VNi₈ (I4/mmm); rev-vdW-DF2; density of states N(E) averaged over approximately E_F ± 0.2 eV: 1.295 states/eV per atom; spin polarization near the Fermi level: -24.20 %; highest spin moment of any atom: 0.182 μB
La₄AuGa (P2₁/m); DFT (r2SCAN); DOS at E_F with SOC: 0.95 per eV per atom
Mg5Se3S2 (Cmc21); r2SCAN+rVV10; total magnetic moment per atom: 0.00 μB/atom
Mn₂Co₂NiPtAl₂ (P4̄m2); DFT (r2SCAN); total magnetic moment per atom: 1.25 μB/atom
Sr₂InRhO₅ (Cmc2₁); DFT (r2SCAN); K_0: 96 GPa
AcScGeO5 (C2/c); DFT (r2SCAN); electron occupation of the 3d subshell per scandium atom: 1.2; band center ε_3d − E_VBM of occupied Sc states: -2.13 eV; electron occupation of the 6d subshell per actinium atom: 1.0; band center ε_6d − E_VBM of occupied Ac states: -2.51 eV; electron occupation of the 5f subshell per actinium atom: 0.4; band center ε_5f − E_VBM of occupied Ac states: -1.96 eV
Fe(SeO₃)₂ (P2₁/c); r2SCAN+U; ⟨q_Bader⟩(Fe): 2.02 e; ⟨q_Bader⟩(Se): 2.12 e; ⟨q_Bader⟩(O): -1.04 e
C₃H₉N₉O (P2₁); r2SCAN+rVV10; m*_h,b: 3.6 m_e
Sn₄AsSe₇ (Cm); r2SCAN+rVV10; arsenic electric field gradient (V_zz): -7.18 ×10²¹ V/m²; quadrupole asymmetry parameter for arsenic: 0.37; magnitude of the As quadrupole coupling constant: 54.0 MHz; highest nuclear quadrupole resonance frequency of arsenic: 27.6 MHz
RbNpTaO₆ (Imma); r2SCAN+U; E_form: -2.94 eV per atom
SnTaSe₄ (C2/m); r2SCAN+rVV10; calculated E_gap: 0.00 eV
MgCdO₂ (R3m), under biaxial strain of +2.4% in the (0001) plane; hybrid DFT (HSE06); calculated minimum vertical band gap: 2.176 eV
V₂Ru₅P (Pbam); DFT (r2SCAN); K_0: 291 GPa
Mg₅(BO₃)₃F (Pnma), Hᵢ; hybrid DFT (HSE06); E(-/+) - E_VBM: 4.16 eV; E_CBM - E(-/+): 3.11 eV
(NO₂)SbF₆ (Cmmm); r2SCAN+rVV10; energy above the ground-state hull: 0.0 meV atom⁻¹; atomization energy per atom: 3.66 eV per atom; density ρ: 3.62 g/cm³; formation energy per atom including spin-orbit coupling: -1.796 eV per atom
RbICl₂ (R3̄m); r2SCAN+rVV10; energy above the ground-state hull: 22 meV atom⁻¹; atomization energy per atom: 2.54 eV per atom; density ρ: 3.67 g/cm³; formation energy per atom including spin-orbit coupling: -1.314 eV per atom; vs measured: RbICl2 (Pnma): formation enthalpy -491.3 kJ/mol (powder, reaction calorimetry with aqueous silver nitrate)
Ti₃Rh₂Pd (P4/mmm); DFT (r2SCAN); total magnetic moment per atom: 0.28 μB/atom
V2CoNi5 (Pbam); r2SCAN with spin–orbit coupling; spin-only magnetisation: 0.16 T
Ti₂P (I4/mmm); DFT (r2SCAN); ρλ along the worst axis: 29.5 ×10⁻¹⁶ Ω m²
CaB₆ (Pm3̄m); HSEsol; elastic stiffness constant C33: 466 GPa; elastic stiffness constant C44: 43.3 GPa; elastic stiffness constant C66: 43.3 GPa
bixbyite In2O3 (Ia-3), W on In's site next to Zn on In's site; hybrid DFT (HSE06) (remark: shallow levels aren't counted); charge state stable across the entire band gap: 2 e
BaCu₃O₄ (Cmmm); DFT (r2SCAN); average volume per atom: 14.9 Å^3/atom; vs measured: volume 14.97 Å³/atom (diffraction)
skutterudite NdOs₄Sb₁₂; DFT (r2SCAN); average volume per atom: 24.1 Å^3/atom
MgZrCoRh (P4mm); DFT (r2SCAN); imaginary dielectric function ε_2 (interband only) at 0.5 eV: 59; imaginary dielectric function ε_2 (interband only) at 0.75 eV: 47; imaginary dielectric function ε_2 (interband only) at 1 eV: 48; imaginary dielectric function ε_2 (interband only) at 1.25 eV: 31; imaginary dielectric function ε_2 (interband only) at 1.5 eV: 24; imaginary dielectric function ε_2 (interband only) at 2 eV: 17